First-principles data

formula	symmetry	method	Eem(Mn²⁺) [eV]
BeF₄Zn	I4₁/amd	a hybrid's calculation of manganese's light (HSE06 ΔSCF on r²SCAN+U's structure, scaled to measurement)	2.45